Q: What does r2SCAN meta-GGA give for K2CuFe(CN)6 (space group C2/m)?
A: The magnetization is 0.047 T.

Task: estimate the HSE06+BSE result for SrPbCr2O8 (space group I-4m2).
Answer: binding energy of the first direct exciton 2.102 eV and E_opt (first bright exciton) 2.475 eV

Task: estimate the r²SCAN + SOC result for NiCoTe2 (space group P-4m2).
Answer: m_orb(Co) for M ∥ c 0.115 μB and orbital contribution to the Co magnetic moment with spins oriented along the a axis 0.112 μB

Q: What does r2SCAN meta-GGA give for TaNb6In (space group Pm-3)?
A: The Fermi-level DOS projected onto Ta 5d orbitals (per eV per Ta atom) is 0.62, the Fermi-level DOS projected onto Nb 4d orbitals (per eV per Nb atom) is 0.75, the Fermi-level DOS projected onto In 5s orbitals (per eV per In atom) is 0.014 and the Fermi-level DOS projected onto In 5p orbitals (per eV per In atom) is 0.12.

Q: What does HSE06 hybrid DFT give for the point defect H_i in CaB2C2 (space group I4/mcm)?
A: The (+/0) CTL above the VBM is 0.97 eV and the (+/0) CTL below the CBM is 0.03 eV.

Q: What does a dielectric-dependent hybrid + SOC give for LaGaO3/Ag0.5K0.5TaO3 on SrTiO3(001)?
A: The valence band discontinuity ΔE_v (positive if higher in LaGaO3) is -0.362 eV, the calculated band gap of LaGaO3 is 5.777 eV and the calculated band gap of Ag0.5K0.5TaO3 is 3.496 eV.

Task: estimate the r²SCAN+rVV10 result for Cs2CuScCl6 (space group Fm-3m).
Answer: average Bader volume of Cs 33.6 Å³, average Bader volume of Cu 12.4 Å³, average Bader volume of Sc 9.7 Å³ and average Bader volume of Cl 27.9 Å³

Q: What does r2SCAN meta-GGA give for BaIrInGe (space group P4/nmm)?
A: The Re ε_r at 633 nm wavelength is -4.3 and the imaginary relative permittivity (2nk) at 633 nm is 12.

Task: estimate the GW (G0W0@r²SCAN) result for SrBiO2I (space group Cmcm).
Answer: calculated energy band gap 4.56 eV

Task: estimate the r2SCAN meta-GGA result for LaRu2Sn2B (space group P4/mmm).
Answer: ħω_p 3.61 eV, rms band velocity at the Fermi level 4.99 ×10⁵ m/s, figure of merit ρ_0λ 20.2 ×10⁻¹⁶ Ω m², minimum plasma energy ħω_p 3.20 eV, ħω_p (max) 4.31 eV and ρλ product along the best axis 15.0 ×10⁻¹⁶ Ω m²

Q: What does r2SCAN meta-GGA give for MgAu3 (space group P6_3/mmc)?
A: The Re ε_r at 633 nm wavelength is -17 and the imaginary relative permittivity (2nk) at 633 nm is 6.4.

Task: estimate the DFT (PBEsol) result for ordered InP0.8Sb0.2 (space group Imm2) ((100) plane strained biaxially by -1.2%).
Answer: minimum optical phonon frequency ω_min at the Γ point (imaginary modes negative) 38.18 cm-1

Task: estimate the r2SCAN meta-GGA result for AgAu5Bi (space group P4/mmm).
Answer: interband contribution to ε_2 at 0.5 eV 104, interband contribution to ε_2 at 0.75 eV 61, interband contribution to ε_2 at 1 eV 39, interband contribution to ε_2 at 1.25 eV 27, interband contribution to ε_2 at 1.5 eV 17 and interband contribution to ε_2 at 2 eV 13

Q: What does r2SCAN meta-GGA give for the barium–silicon anti-site defect pair in BaSiN2 (space group Cmce) (charge: 0) (remark: ends as another defect, in which an exchanged atom lies far from the site that it was given)?
A: The ΔE for site exchange of a nearby atom pair is 9.39 eV.

Task: estimate the rVV10 result for nevskite (BiSe) (space group P-3m1) (+1.5% shear strain between [11-20] and [0001]).
Answer: calculated energy band gap 0.00 eV

Q: What does r2SCAN meta-GGA give for SC16 GaAs (space group Pa-3)?
A: The barycentre of the filled part of the As 4p band referenced to the Fermi energy is -3.33 eV.

Q: What does r²SCAN+U shifted to the HSE06 gap give for Ra2GdUO6 (space group Fm-3m)?
A: The energy at which direct absorption first reaches 10 per micrometre is 5.63 eV, the direct contribution to the absorption coefficient at 589 nm is 0.00 per μm and the ideal solar cell efficiency for a 0.5 μm thick absorber with direct absorption only is 0.0 %.

Q: What does r2SCAN meta-GGA give for TlY4S3 (space group P6_3/mmc)?
A: The volume per atom is 23.2 Å3/atom.

Task: estimate the r²SCAN+rVV10 result for P63mc AlN(10-10) on I41/a SrAu2O4(100).
Answer: work of separation per unit area 2.74 J/m2, minimum atom–atom distance between film and substrate 1.51 Å and interfacial dipole -0.00677 eV

Task: estimate the r²SCAN shifted to the HSE06 gap result for YCuSnS3 (space group Cmcm).
Answer: refractive index extrapolated to infinite wavelength 2.98, electronic contribution to the dielectric constant 8.87, real part of the complex refractive index at 589 nm 3.35, birefringence in the long-wavelength limit 0.199, birefringence Δn at 589 nm 0.269 and energy at which direct absorption first reaches 1 per micrometre 2.44 eV

Task: estimate the DFT (PBEsol) result for BiScS3 (space group P21/m).
Answer: incompressibility 34 GPa

Experimentally, In2Si2O7 (C2/m) has a volume of 11.89 Å³/atom (300 K, diffraction).
Q: What does r²SCAN+rVV10 give for In2Si2O7 (space group C2/m)?
A: The volume per atom is 11.9 Å3/atom.

Task: estimate the r2SCAN meta-GGA result for Co3Pt13 (space group Amm2).
Answer: N(E_F) including spin-orbit coupling 1.00 per eV per atom and E_coh with spin-orbit coupling 5.06 eV atom⁻¹

Q: What does r²SCAN+rVV10 give for Sr2SiSe4 (space group Pnma)?
A: The electron DOS mass m_de is 1.8 m_0, the conduction band effective density of states N_c at 300 K is 6.3e+19 per cm³, the energy separation between the two lowest conduction bands is 0.00 eV, the hole effective mass m_h* is 1.5 m_0, the m_dh* is 2.5 m_0 and the N_v at 300 K is 9.8e+19 per cm³.